Computed values

When LaFe4Sb12 (Im-3) is measured, the shear modulus is 57 GPa (skutterudite, 298 K, 99% dense), the Young's modulus is 141 GPa (skutterudite, 298 K, 99% dense) and the Poisson's ratio is 0.23 (skutterudite, 298 K, 99% dense). According to optB88-vdW, filled skutterudite LaFe₄Sb₁₂ has an isotropic shear modulus of 56.3 GPa, an isotropic Young's modulus of 138 GPa, an isotropic Poisson's ratio of 0.231, an elastic constant C11 of 188 GPa, an elastic constant C12 of 34.9 GPa and an elastic constant C13 of 34.9 GPa.
At the r2SCAN level, cubic CeOs₄P₁₂ in Im-3 shows an isotropic shear modulus of 131 GPa, an isotropic Young's modulus of 319 GPa, an isotropic Poisson's ratio of 0.217, an elastic constant C11 of 367 GPa, an elastic constant C12 of 98.9 GPa and an elastic constant C13 of 98.9 GPa.
As measured, CaF2 (Fm-3m) has a shear modulus of 43.1 GPa (273.1 K, Hill average of single-crystal constants), a Young's modulus of 96 GPa, a Poisson's ratio of 0.283 (fluorite, 298 K, Hill average of single-crystal constants, pulse ultrasonic), a C11 of 165 GPa (293 K) and a C12 of 44.8 GPa (fluorite, single crystal, 298 K). According to BLYP, fluorite CaF₂ has an isotropic shear modulus of 37.1 GPa, an isotropic Young's modulus of 95.7 GPa, an isotropic Poisson's ratio of 0.290, an elastic constant C11 of 151 GPa, an elastic constant C12 of 38.1 GPa and an elastic constant C13 of 38.1 GPa.
Experimentally, AlTi4N3 (P63/mmc) has a shear modulus of 127 GPa (polycrystal, under 1 vol% TiN), a Young's modulus of 310 GPa (polycrystal, under 1 vol% TiN) and a Poisson's ratio of 0.22. At the HSE06 level, AlTi4N3 in P63/mmc shows an isotropic shear modulus of 169 GPa, an isotropic Young's modulus of 405 GPa, an isotropic Poisson's ratio of 0.197, an elastic constant C11 of 455 GPa, an elastic constant C12 of 118 GPa and an elastic constant C13 of 113 GPa.
At the r2SCANh level, cubic K₂Zn(CN)₄ in Fd-3m shows an isotropic shear modulus of 4.38 GPa, an isotropic Young's modulus of 12.2 GPa, an isotropic Poisson's ratio of 0.392, an elastic constant C11 of 26.8 GPa, an elastic constant C12 of 14.9 GPa and an elastic constant C13 of 14.9 GPa.
When SrCO3 (Pnma) is measured, the shear modulus is 32 GPa (strontianite (aragonite type), single crystal, 298 K, from single-crystal stiffnesses, Brillouin spectroscopy). According to PBEsol, aragonite-type SrCO₃ has an isotropic shear modulus of 31.9 GPa, an isotropic Young's modulus of 81.9 GPa, an isotropic Poisson's ratio of 0.284, an elastic constant C11 of 74.6 GPa, an elastic constant C12 of 33.6 GPa and an elastic constant C13 of 43.6 GPa.
As measured, TiCoSb (F-43m) has a Young's modulus of 196 GPa (half-Heusler, polycrystal, PEM). At the PBE level, half-Heusler TiCoSb in F-43m shows an isotropic shear modulus of 75.8 GPa, an isotropic Young's modulus of 193 GPa, an isotropic Poisson's ratio of 0.273, an elastic constant C11 of 260 GPa, an elastic constant C12 of 82.7 GPa and an elastic constant C13 of 82.7 GPa.
Experiment gives Tm (P63/mmc) a shear modulus of 30.4 GPa (hcp, 300 K), a Young's modulus of 74 GPa (hcp, 300 K), a Poisson's ratio of 0.213 (298 K), a C11 of 92.5 GPa (ultrasonic velocities at room temperature) and a C12 of 33.5 GPa (ultrasonic velocities at room temperature). At the revPBE level, hexagonal close-packed Tm shows an isotropic shear modulus of 29.4 GPa, an isotropic Young's modulus of 71.7 GPa, an isotropic Poisson's ratio of 0.222, an elastic constant C11 of 83.2 GPa, an elastic constant C12 of 26.4 GPa and an elastic constant C13 of 20.4 GPa.
At the vdW-DF-cx level, PbAlO(BO3) in Pnma shows an isotropic shear modulus of 50.7 GPa, an isotropic Young's modulus of 127 GPa, an isotropic Poisson's ratio of 0.254, an elastic constant C11 of 87.9 GPa, an elastic constant C12 of 36.4 GPa and an elastic constant C13 of 89.3 GPa.
Measurements on V3Ge (Pm-3n) find a C11 of 291.4 GPa (A15, single crystal, 298 K) and a C12 of 108.2 GPa (A15, single crystal, 298 K). At the SCAN level, A15 V3Ge in Pm-3n shows an isotropic shear modulus of 66.0 GPa, an isotropic Young's modulus of 178 GPa, an isotropic Poisson's ratio of 0.351, an elastic constant C11 of 309 GPa, an elastic constant C12 of 145 GPa and an elastic constant C13 of 145 GPa.
Measurements on CdSe (P63mc) find a shear modulus of 15 GPa (polycrystal, 298 K), a Young's modulus of 42 GPa, a Poisson's ratio of 0.37, a C11 of 74.9 GPa (single crystal, 298 K), a C12 of 45.2 GPa (single crystal, 298 K) and a C13 of 39.26 GPa (single crystal, 300 K). According to PBE+D3, wurtzite CdSe has an isotropic shear modulus of 13.4 GPa, an isotropic Young's modulus of 36.9 GPa, an isotropic Poisson's ratio of 0.377, an elastic constant C11 of 68.5 GPa, an elastic constant C12 of 43.4 GPa and an elastic constant C13 of 36.5 GPa.
According to OFR2, β-PdH has an isotropic shear modulus of 38.5 GPa, an isotropic Young's modulus of 109 GPa, an isotropic Poisson's ratio of 0.408, an elastic constant C11 of 222 GPa, an elastic constant C12 of 184 GPa and an elastic constant C13 of 184 GPa.
At the RPBE level, cubic GaV₄S₈ shows an isotropic shear modulus of 42.0 GPa, an isotropic Young's modulus of 104 GPa, an isotropic Poisson's ratio of 0.234, an elastic constant C11 of 110 GPa, an elastic constant C12 of 42.6 GPa and an elastic constant C13 of 42.6 GPa.
In experiments on BaF2 (Fm-3m), the shear modulus is 25 GPa (cubic, polycrystal, 293 K), the Young's modulus is 65.8 GPa, the Poisson's ratio is 0.31 (fluorite), the C11 is 90.7 GPa (frankdicksonite, single crystal, 298 K) and the C12 is 41.1 GPa (at 300 K, by ultrasonic pulse echo, on a single crystal). At the revPBE+D3 level, cubic BaF₂ in Fm-3m shows an isotropic shear modulus of 22.9 GPa, an isotropic Young's modulus of 59.7 GPa, an isotropic Poisson's ratio of 0.306, an elastic constant C11 of 83.8 GPa, an elastic constant C12 of 35.1 GPa and an elastic constant C13 of 35.1 GPa.
At the AM05 level, tetragonal BaMn₂P₂ in I4/mmm shows an isotropic shear modulus of 51.9 GPa, an isotropic Young's modulus of 131 GPa, an isotropic Poisson's ratio of 0.263, an elastic constant C11 of 156 GPa, an elastic constant C12 of 69.8 GPa and an elastic constant C13 of 67.0 GPa.
According to BEEF-vdW, β-HfB₂O₅ has an isotropic shear modulus of 134 GPa, an isotropic Young's modulus of 334 GPa, an isotropic Poisson's ratio of 0.245, an elastic constant C11 of 386 GPa, an elastic constant C12 of 131 GPa and an elastic constant C13 of 98.1 GPa.
When Bi12GeO20 (I23) is measured, the shear modulus is 32 GPa, the Young's modulus is 82 GPa, the Poisson's ratio is 0.28, the C11 is 128.48 GPa (single crystal, 300 K) and the C12 is 30.5 GPa (point group 23, single crystal). At the LAK level, sillenite Bi₁₂GeO₂₀ shows an isotropic shear modulus of 30.8 GPa, an isotropic Young's modulus of 78.6 GPa, an isotropic Poisson's ratio of 0.274, an elastic constant C11 of 118 GPa, an elastic constant C12 of 28.3 GPa and an elastic constant C13 of 28.3 GPa.
In experiments on NbCr2 (Fd-3m), the shear modulus is 81.7 GPa (experiment quoted from Thoma et al. 1997), the Young's modulus is 214.1 GPa (experiment quoted from Chu et al. 1995) and the Poisson's ratio is 0.34 (experiment quoted from Chu et al. 1995). According to r2SCAN, cubic Laves phase NbCr₂ has an isotropic shear modulus of 63.5 GPa, an isotropic Young's modulus of 175 GPa, an isotropic Poisson's ratio of 0.380, an elastic constant C11 of 311 GPa, an elastic constant C12 of 210 GPa and an elastic constant C13 of 210 GPa.
At the PBE+D3 level, CuSiO₃·H₂O dioptase shows an isotropic shear modulus of 39.3 GPa, an isotropic Young's modulus of 103 GPa, an isotropic Poisson's ratio of 0.310, an elastic constant C11 of 146 GPa, an elastic constant C12 of 67.7 GPa and an elastic constant C13 of 56.7 GPa.
According to LAK, monoclinic NaCrSi₂O₆ in C2/c has an isotropic shear modulus of 81.8 GPa, an isotropic Young's modulus of 205 GPa, an isotropic Poisson's ratio of 0.251, an elastic constant C11 of 237 GPa, an elastic constant C12 of 97.2 GPa and an elastic constant C13 of 61.5 GPa.
At the PBE+U level, hexagonal CsMnBr₃ in P6₃/mmc shows an isotropic shear modulus of 3.48 GPa, an isotropic Young's modulus of 9.45 GPa, an isotropic Poisson's ratio of 0.357, an elastic constant C11 of 19.1 GPa, an elastic constant C12 of 6.9 GPa and an elastic constant C13 of 3.9 GPa.
According to r2SCAN+D3, C14 TiCr2 in P63/mmc has an isotropic shear modulus of 76.2 GPa, an isotropic Young's modulus of 205 GPa, an isotropic Poisson's ratio of 0.343, an elastic constant C11 of 344 GPa, an elastic constant C12 of 154 GPa and an elastic constant C13 of 162 GPa.